Experimental results

- Cs2ThCl6 (P-3m1, 9 atoms per cell, diffraction): unit-cell volume (experimental) 303.1 Å³
- GaP (zincblende, F-43m, Z = 4, X-ray powder diffraction): unit-cell volume (experimental) 161.7 Å³